laurionite-type Pb(OH)I; DFT (r2SCAN); total magnetic moment per atom: 0.00 Bohr magnetons per atom
triclinic Li3MgTaO5 [No. 2]; DFT-PBE; volumetric mass density: 5.25 g cm⁻³; E_compound − E_competing phases: 19 meV/atom; atomization energy per atom: 5.53 eV atom⁻¹
monoclinic Nb2OCl7 [No. 8]; r²SCAN+D4; total magnetic moment per atom: 0.00 Bohr magnetons per atom
monoclinic Hg2Sb3Cl [No. 15]; r²SCAN+rVV10 (remark: without LO-TO splitting); top zone-centre optical mode: 186 1/cm
tetragonal Sr2RhH4 [No. 139]; a learned potential, on a structure that the potential relaxed and DFT didn't; volume after relaxation with a machine-learning interatomic potential instead of DFT: 15.04 Å³ per atom; MLFF formation energy E_form of the MLFF-optimised structure without DFT re-optimisation: -0.484 eV atom⁻¹; MLIP energy above competing phases (MLIP-relaxed structure, no DFT relaxation): 92 meV/atom
Li3In2 [R-3m]; DFT (r2SCAN); D(E) averaged from about 0.2 eV below to about 0.2 eV above E_F: 0.201 states/eV per atom
hexagonal ThBeC [No. 194]; r²SCAN+rVV10; volume per atom: 13.6 Å³ per atom
CsRbPb2F6 [Pmc21]; DFT (r2SCAN); E_compound − E_competing phases: 13 meV/atom
c-BAs, at 5 GPa; DFT-PBE; harmonic mean of the directional hole effective masses: 0.233 m0
rhombohedral KNaCa3Sn2 [No. 160]; DFT (r2SCAN); total magnetic moment per atom: 0.00 Bohr magnetons per atom
tetragonal LiMgHf2Ge2(111) slab [No. 115]; DFT-PBE; γ_surf: 1.05 J m⁻²
orthorhombic NaAgF2 [No. 59]; DFT (r2SCAN); lowest optical phonon frequency: 49 1/cm; frequency of the softest polar mode: 86 1/cm; spectral width with ε′ < 0 between 30 and 330 cm⁻¹: 74 1/cm
orthorhombic CsKAsP2 [No. 69]; r²SCAN+rVV10; volume per atom: 33.0 Å³ per atom
orthorhombic VRe5B2 [No. 38]; DFT (r2SCAN); formation enthalpy: -0.33 eV atom⁻¹
GaTaO4 [C2/m]; r²SCANh; total magnetic moment per atom: 0.00 Bohr magnetons per atom
orthorhombic Zr2TiTaP2 [No. 71]; DFT (r2SCAN); formation enthalpy: -1.18 eV atom⁻¹
cubic BaSeO3 [No. 198]; DFT-PBE; volumetric mass density: 4.38 g cm⁻³; atomization energy per atom: 4.63 eV atom⁻¹
MoP [P-6m2], ion: Cu, by: interstitial; the learned potential PET-MAD (on structures that it relaxed and DFT didn't); Cu interstitial migration barrier (MLIP): 1.79 eV; MLIP copper interstitial migration energy for three-dimensional diffusion: 2.15 eV
marcasite FeS2 [No. 58]; DFT-PBEsol; bulk modulus B: 174 GPa [experimental value: bulk modulus = 146.5 GPa (powder, high-pressure X-ray diffraction)]
monoclinic NbCl4 [No. 12]; r²SCAN+D4; chain–chain binding energy E_bind: 107 meV/Å
hexagonal LiBaAs [No. 187]; DFT-PBEsol; conduction-band effective mass: 0.12 m0
Be2BO2(BO3) [Ima2]; DFT (r2SCAN); volume per atom: 8.4 Å³ per atom
trigonal Tm3W2O3S4Cl3 [No. 143]; hybrid DFT (HSE06) (remark: 4f levels left out); calculated energy gap: 2.28 eV
tetragonal Na5LuMo4O16 [No. 88]; DFT (r2SCAN); total magnetic moment per atom: 0.00 Bohr magnetons per atom